DFT results

When Ba3Mg2PuO9 (P-3m1) is calculated with r²SCAN, the zz component of the Mg electric-field-gradient tensor in its principal axis system is 0.29 ×10²¹ V/m², the η of the EFG at Mg is 0.42, the unsigned quadrupole coupling constant (QCC) of Mg is 1.39 MHz and the position of the highest-frequency peak in the magnesium NQR spectrum is 0.403 MHz. When the (111) surface of Ba4FeTaO8 (Cmmm) (ending in O over 2 Ba) is calculated with r2SCAN+U, the isotropic surface stress f (tensile positive) is 1.0 N/m. We ran HSE06 on VSiO3 (C2/c) and found that its computed VBM–CBM gap is 3.43 eV. When La2MgWO6 (P-1) is calculated with r2SCAN+U shifted to the HSE06 gap, the n(589 nm) at 46° from the b axis is 2.25, the index of refraction at 589 nm along a principal axis tilted 20° from a is 2.31 and the refractive index at 589 nm at 55° to the c axis is 2.34. When Ni(BrO4)2·6H2O (P-3) is calculated with r2SCAN+rVV10, the energy above the convex hull is 128 meV/atom, the cohesive energy (E_coh) is 3.26 eV/atom and the theoretical density is 2.91 g/cm3. When ordered Ba0.5Sr0.5Fe2O4 (P-31m) is calculated with PBEsol+DMFT at 600 K with no U on the anions, the photon energy at which an insulator's DMFT absorption coefficient reaches 5 μm⁻¹ is 3.1 eV, the absorption coefficient at a wavelength of 633 nm from dynamical mean-field theory is 0.0 per μm, the DMFT-calculated reflectivity R at λ = 633 nm is 11 %, the paramagnetic band gap in the DMFT optical calculation is 2.4 eV and the DMFT solar absorptance of a 200 nm film is 8.8 %. We ran r2SCAN+rVV10 on Ba2Ag4SnSb3 (P-4m2) and found that its free-carrier plasma energy without interband screening is 2.67 eV, its minimum unscreened ħω_p over polarizations is 1.57 eV, its lowest plasmon frequency is 11.38 eV, its absorptance averaged over the solar spectrum in the opaque limit is 50 %, its visible transmittance T_vis at a film thickness of 10 nm is 35 % and its width of the hyperbolic frequency range is 0.00 eV. We ran r2SCAN+rVV10 on the 119Sn Mössbauer spectrum of Pb4SnPoS4 (R3m) and found that its tin isomer shift referenced to SnO2 or CaSnO3 is 3.65 mm/s, its Mössbauer quadrupole splitting of tin is 0.07 mm/s, its zz component of the Sn electric-field-gradient tensor in its principal axis system is -0.88 ×10²¹ V/m² and its η of the EFG at Sn is 0.00. When the N_Te defect in ZnBe3Te4 (P-43m) is calculated with r2SCAN with HSE06 band edges, the (0/-1) level relative to the valence band maximum is 0.12 eV and the (0/-1) level's depth below the conduction band minimum is 2.59 eV. We ran LDA on the (001) facet of ZrNiSi2 (Cmcm) (3.8 Å film) (remark: doubtful: it includes the strain energy of another functional's geometry) and found that its surface energy σ is 1.91 J m⁻². When Nb3V3Pt2 (Pmm2) is calculated with r²SCAN, the closest Nb–V contact distance is 2.49 Å, the closest V–V contact distance is 2.49 Å, the closest Nb–Nb contact distance is 2.53 Å, the closest Nb–Pt contact distance is 2.77 Å and the closest V–Pt contact distance is 2.77 Å. We ran PBEsol on Co3Cu5 (R-3m) (remark: the magnetic order is undecided) and found that its max. atomic moment is 1.58 Bohr magnetons, its μ_0M_s is 0.21 T, its Fermi-level spin polarization magnitude is 25 % and its E(lowest non-FM order) − E(FM) is -3 meV per magnetic atom. When ordered CaSe0.75S0.25 (P2/c) is calculated with r2SCAN+rVV10, the elastic tensor component C11 is 105 GPa, the elastic tensor component C12 is 27.7 GPa, the elastic tensor component C13 is 35.1 GPa, the elastic tensor component C22 is 105 GPa, the elastic tensor component C23 is 35.2 GPa and the elastic tensor component C33 is 97.6 GPa. We ran r2SCAN + spin-orbit coupling on electrons as charge carriers in Y3CuSnS7 (P63) and found that its peak thermoelectric power factor per relaxation time at 300 K is 9.7 ×10¹⁰ W/(m K² s), its peak thermoelectric power factor per relaxation time at 600 K is 21 ×10¹⁰ W/(m K² s) and its peak thermoelectric power factor per relaxation time at 900 K is 26 ×10¹⁰ W/(m K² s). We ran r2SCAN+rVV10 on C14H12CuN4O4 (C2/c) and found that its elastic tensor component C44 is 13.0 GPa, its elastic tensor component C55 is 4.5 GPa, its elastic tensor component C66 is 10.9 GPa, its elastic tensor component C15 is 4.3 GPa, its elastic tensor component C25 is -0.2 GPa and its elastic tensor component C35 is -1.9 GPa. We ran r²SCAN on Zr3CSb (Cmcm) and found that its elastic tensor component C44 is 78.0 GPa, its elastic tensor component C55 is 102 GPa and its elastic tensor component C66 is 110 GPa. When Nb(110)/YN(100) is calculated with r2SCAN+rVV10, the shortest interatomic distance across the interface is 2.12 Å and the potential step due to the interface dipole is 1.94 eV. When C20H28N2O10 (P-1) is calculated with r2SCAN+rVV10, the electron occupation of the 2p subshell per nitrogen atom is 4.1 and the normalized first moment of the occupied N 2p projected density of states about the VBM is -5.50 eV. We ran r2SCAN+rVV10 on TaIr3(110)/Mo(110) and found that its ideal work of separation is 5.65 J m⁻², its shortest interatomic distance across the interface is 2.51 Å and its interfacial contact potential is -0.09 eV. We ran PBEsol+DMFT at 600 K, paramagnetic on CaMnN2 (Fdd2) (double counting: following, bands: pbesol, kelvin: 600) and found that its computed paramagnetic-phase band gap from dynamical mean-field theory is 0.0 eV, its long-lived local magnetic moment (DMFT) is 2.69 Bohr magnetons and its instantaneous on-site magnetic moment m_inst (DMFT) is 3.05 Bohr magnetons. We ran r2SCAN+rVV10 on La3SbTe2 (Immm) and found that its elastic tensor component C11 is 98.0 GPa, its elastic tensor component C12 is 14.0 GPa, its elastic tensor component C13 is 64.4 GPa, its elastic tensor component C22 is 154 GPa, its elastic tensor component C23 is 14.3 GPa and its elastic tensor component C33 is 96.2 GPa. We ran r²SCAN on La4Rh8P9 (Cmcm) and found that its V/N is 17.1 Å³/atom. Experiment gives La4Rh8P9 (Cmcm) a volume of 16.94 Å³/atom (293 K, diffraction). We ran r²SCAN on La2Rh3Zn (R-3m) and found that its bulk modulus B is 117 GPa. We ran r2SCAN+U on Y2CoTiO6 (P21/c) (at 300 K) and found that its cutoff frequency for 50% of the phonon heat transport in 100 nm grains is 83 cm⁻¹ and its cutoff frequency for 90% of the phonon heat transport in 100 nm grains is 257 cm⁻¹.